When the interface of AlGaP (Al content 6.25%) with AlP on GaP(001) is calculated with HSE06 + SOC, the electron barrier from the first layer into the second is -0.582 eV, the hole barrier from the first layer into the second is 0.561 eV, the calculated first layer's gap is 2.225 eV and the calculated second layer's gap is 2.204 eV.

We ran HSE06 on Mo1 Ta5(10-10) in P-3m1, trigonal (15.9 Å slab) and found that its density of states within about 0.2 eV of the Fermi level is 0.881 states/eV per atom.

When Ba1 In6 Pd1 in P4/mmm, tetragonal is calculated with r2SCAN, the resistivity rise at 300 K is 0.34 % per K, the resistivity at 77 K is 3.6 μΩ cm, the resistivity of 8nm wire along best of three axes at 300 K is 28 μΩ cm, the current weighted mean free path at 300 K is 11 nm, the Drude lifetime at 300 K is 11 fs and the electronic thermal conductivity by Wiedemann Franz at 300 K is 44 W/(m K).

When C₄H₈N₂O₂S in P-1, triclinic is calculated with r2SCAN+rVV10, the electron mass (at 8° from the normal to the bc plane) is 2.7 m_e, the electron mass (at 8° from b) is 3.8 m_e and the electron mass (at 4° from the normal to the ab plane) is 38 m_e.

When Zn3Sn3P4 in P-1 is calculated with r2SCAN+rVV10, the formation energy is -0.18 eV/atom.

When Cu6 Sc1 Si2 in P4/mmm, tetragonal is calculated with r2SCAN, the field gradient Vzz (Sc) is 0.45 ×10²¹ V/m², the field gradient's asymmetry (Sc) is 0.00, the quadrupole coupling size (Sc) is 2.42 MHz, the highest NQR line (Sc) is 0.518 MHz, the field gradient Vzz (Si) is 1.35 ×10²¹ V/m² and the field gradient's asymmetry (Si) is 0.00.

We ran r2SCAN + SOC on Ca2 F6 Rb1 Tl1 in Fm-3m, cubic and found that its valence spin splitting is 0.00 meV, its valence spin splitting coefficient α is 0.00 eV Å, its conduction spin splitting is 0.00 meV and its conduction spin splitting coefficient α is 0.00 eV Å.

When HoInSe2 in R-3m is calculated with PET-OMat-S (machine-learned potential), the lowest optical phonon at the zone centre (negative if imaginary) is 41.88 cm⁻¹.

When F3 O3 Te1 Tl3 in Cm, monoclinic is calculated with r2SCAN, the density is 7.28 g/cm³ and the cohesive energy is 3.46 eV/atom.

When Fe1 Nb1 S5 in P2₁/m, monoclinic (calculated at 300 K) is calculated with r2SCAN+rVV10, the median free path (heat carriers) is 31 nm, the median speed (heat carriers) is 2.3 km/s and the median lifetime (heat carriers) is 12 ps.

We ran r2SCAN on Al5 Ca1 Sc4 in P4/mmm, tetragonal and found that its interband ε2 (3 eV) is 13 and its interband ε2 (5 eV) is 5.2.

We ran HSE06 on F on Te's site in BaCuScTe2Se in Cmcm and found that its transition level above valence band (+1/0) is 1.00 eV and its transition level below conduction band (+1/0) is 0.02 eV.

When Al8 Ir3 Pt2 Rh3 in Fmm2, orthorhombic (57% unlike-species pairs, Fmm2 ordering) is calculated with MS1 (remark: doubtful: it includes the strain energy of another functional's geometry), the formation energy is -1.09 eV/atom.

When Fe1 Si2 Y1(1 0 0) in P2₁/m, monoclinic (Y termination above Si) is calculated with r2SCAN, the surface energy is 1.54 J/m2.

We ran r2SCAN on Ag2 Cs1 Rb1 Se2 in P4mm, tetragonal (remark: doubtful) and found that its mean electronic relative permittivity is 5.438 and its long-wavelength refractive index (mean over directions) is 2.332.

We ran r2SCAN+rVV10 on Er1 K2 Nd1 Te4 in P2/m, monoclinic and found that its distance to the next valence band is 0.00 eV.

When Al1 Ca1 Ga1 in C2/m, monoclinic is calculated with r2SCAN, the reflectance (450 nm) is 62 %, the reflectance (550 nm) is 59 %, the reflectance (633 nm) is 56 % and the reflectance (650 nm) is 56 %.

When Na7Co2O6 in Cc is calculated with r2SCAN+U, the energy above hull is 5 meV/atom and the density is 2.93 g/cm³.

When Ba3 Y1 Zn4 in P4/mmm, tetragonal is calculated with r2SCAN, the density of states within about 0.2 eV of the Fermi level is 0.753 states/eV per atom.

We ran PBEsol on Nb3Al2 in P4/mbm and found that its lowest optical phonon at the zone centre (negative if imaginary) is 101.2 cm⁻¹.

We ran TASK on rubidium dibromoiodide (RbIBr₂) in R-3m, rhombohedral and found that its mean electron effective mass is 1.48 m_e.

When MgZnO2 in P3m1 (4 + 4 superlattice) is calculated with PBEsol, the calculated band gap is 1.24 eV. Experimentally, Mg0.5Zn0.5O (alloy) has a band gap of 4.5 eV (film).

We ran r2SCAN with HSE06 band edges on the Hᵢ defect in B1 Ba1 O4 Sb1 in Pnma, orthorhombic and found that its transition level above valence band (+1/-1) is 3.21 eV and its transition level below conduction band (+1/-1) is 1.63 eV.

When the Oᵢ× defect in Al1 Pt2 in I4/mmm, tetragonal (Al-rich limit, 27-atom supercell) is calculated with PBEsol (remark: doubtful), the formation energy is 0.40 eV.

When Am1 H1 K1 O10 P3 in P-1, triclinic is calculated with r2SCAN, the site moments (Am) is 5.48 μB.

When Al1 Ge3 Sr2 Zn4 in P-4m2, tetragonal is calculated with r2SCAN, the formation energy is -0.41 eV/atom.

We ran r2SCAN on Al1 Pd7 in Fm-3m, cubic and found that its elastic constant (C11) is 223 GPa, its elastic constant (C12) is 168 GPa and its elastic constant (C44) is 75.0 GPa.

We ran r2SCAN+rVV10 on C₁₂H₁₈CdN₂O₆ in C2/c, monoclinic and found that its energy above hull is 200 meV/atom, its cohesive energy is 4.54 eV/atom and its density is 2.01 g/cm³.

When electrons in C₁₂H₂₄MgO₂ in P-1, triclinic is calculated with HSE06 + SOC, the highest power factor over relaxation time (300 K) is 7.6 ×10¹⁰ W/(m K² s), the highest power factor over relaxation time (600 K) is 11 ×10¹⁰ W/(m K² s) and the highest power factor over relaxation time (900 K) is 12 ×10¹⁰ W/(m K² s).

We ran r2SCAN on YPt2Ga3 in P6/mmm and found that its permittivity at 633 nm (ε1) is -2.3 and its permittivity at 633 nm (ε2) is 12.

We ran r2SCAN on Cr1 Si2 Zr6 in P-62m, hexagonal and found that its net magnetic moment is 0.00 μB/atom.

When olivine-type CaYGaO4 in Pnma is calculated with a hybrid's calculation of manganese's light (HSE06 ΔSCF on r2SCAN+U's structure, scaled to measurement), the energy of Mn²⁺'s emission is 1.751 eV.